Simulation summary

Y3Cu4Zn2 (space group Amm2)
functional: DFT-r2SCAN
Y 4d partial density of states at the Fermi level per eV per Y atom: 1.05
Cu 3d partial density of states at the Fermi level per eV per Cu atom: 0.088
Zn 3d partial density of states at the Fermi level per eV per Zn atom: 0.009

MgLi2SiTe4 (space group I-42m)
functional: vdW-DF-cx
computed smallest valence-to-conduction band gap at the same k-point: 1.474 eV

FeCoAl2 (space group P4/mmm)
functional: r²SCAN + spin-orbit coupling
anisotropy field: 7.9 T
dimensionless magnetic hardness (κ): 4.39
BH_max limit: 8 kJ/m³
spin magnetization: 0.21 T

Au2AsP2 (space group C2/m)
functional: DFT-r2SCAN
gold 5d occupation number per atom: 9.6
centroid of the occupied Au 5d PDOS (EF = 0): -4.43 eV
arsenic 4s occupation number per atom: 1.8
centroid of the occupied As 4s PDOS (EF = 0): -11.27 eV
arsenic 4p occupation number per atom: 3.2
centroid of the occupied As 4p PDOS (EF = 0): -4.49 eV

CaLa2Sb2 (space group P4/mbm)
functional: r²SCAN+rVV10
modulus of rigidity: 35 GPa
E-modulus: 87 GPa

Hf2Ge (space group I4/mcm)
functional: DFT-r2SCAN
remark: without LO-TO splitting
maximum zone-center phonon frequency (no LO-TO splitting): 249 cm-1

RbLi2CeBr6 (space group R-3)
functional: r²SCAN+U
total magnetic moment per atom: 0.10 μB per atom

Na2CeNdSe4 (space group P2/m)
functional: r²SCAN+rVV10
remark: 4f levels left out
E_hull: 0.0 meV/atom
crystal density: 4.94 g/cm3
net magnetic moment excluding Nd 4f moments: 1 μB per formula unit

Sc2InAlN4 (space group Pm), ε_biax = +0.5% in the (010) plane
functional: DFT-r2SCAN
a: 5.270 Å
unit-cell edge length b: 3.419 Å
c-axis length: 6.046 Å
crystal density: 4.386 g/cm3
avg. NN distance rNN: 2.005 Å
shortest In–X distance (X in the first shell): 2.164 Å

demicheleite-(I) (BiSI) (space group Pnma)
functional: optB86b-vdW
volume per atom: 30.6 Å^3/atom
measured: volume 29.62 Å³/atom (diffraction)

Y3Cu2Au (space group P4/mmm)
functional: DFT-r2SCAN
⟨V_Bader⟩(Y): 16.4 Å3
⟨V_Bader⟩(Cu): 25.1 Å3
⟨V_Bader⟩(Au): 30.0 Å3

TaTiSiC3 (space group P3m1)
functional: PET-OMat-S (machine-learned potential)
min. optical phonon freq. at Γ (imag. as negative): 88.65 cm-1

RbMnCl3·2H2O (space group P-1), (021) surface, ending in ClH over RbMnClH2O2, from the bulk band edges
functional: DFT-HSE06
surface ionization energy: 6.85 eV

Rh2SnSb (space group Pmc21)
functional: DFT-r2SCAN
ε2^inter(3 eV): 15
ε2^inter(5 eV): 12

Sr2TlIO6 (space group R3)
functional: MACE-MPA-0 (machine-learned potential)
volume per atom: 17.9 Å^3/atom

anatase TiO2, diffusion of interstitial silicon, net charge +4
functional: CCSD(T) embedded in RPA+
remark: this method missed its lab check
E_mig for diffusion in three dimensions: 1.76 eV